Calculated properties

We ran r2SCAN on La2RuIr3Sb4 (#115) and found that its formation energy is -0.8 eV atom⁻¹.
When Ta2Cr4Si5 (Ibam) is calculated with r2SCAN, the formation energy is -0.4 eV atom⁻¹.
We ran r2SCAN on Ti(TeO3)2 (#14) (remark: without LO-TO splitting) and found that its maximum zone-center phonon frequency (no LO-TO splitting) is 861 cm-1.
We ran r2SCAN+rVV10 on C12H8N2O4S3 (#18) and found that its V_zz at the N nucleus is -2.31 ×10²¹ V/m², its asymmetry parameter η of the N EFG tensor is 0.32, its magnitude of the N quadrupole coupling constant is 1.14 MHz and its highest-frequency N NQR line is 0.949 MHz.
We ran r2SCAN+U on CaFe2Ti2(PO4)6 (R3) and found that its bulk modulus K is 60 GPa.
When ordered Cs0.75Rb0.25Br (#65) is calculated with r2SCAN+rVV10, the electron DOS mass m_de is 0.38 m0, the N_C (300 K) is 5.9e+18 cm^-3, the energy of the next conduction band above the lowest one is 0.53 eV, the effective mass (holes) is 2.7 m0, the hole DOS effective mass is 14 m0 and the N_V (300 K) is 1.3e+21 cm^-3.
When Hg4BiS2Cl5 (P21) is measured, the band gap is 2.52 eV (powder, diffuse reflectance). When Hg4BiS2Cl5 (#4) is calculated with GW (G₀W₀@PBE), the computed largest gap near E_F is 3.570 eV and the computed energy separation between the highest filled and lowest empty states is 3.570 eV.
We ran r2SCAN on magnesium pyrovanadate (Mg2V2O7) (#15) (at a temperature of 600 K) and found that its lattice thermal conductivity (κ_l) along [100] is 1.8 W/mK, its κ_L along b is 1.8 W/mK and its lattice part of the thermal conductivity along c is 2.4 W/mK.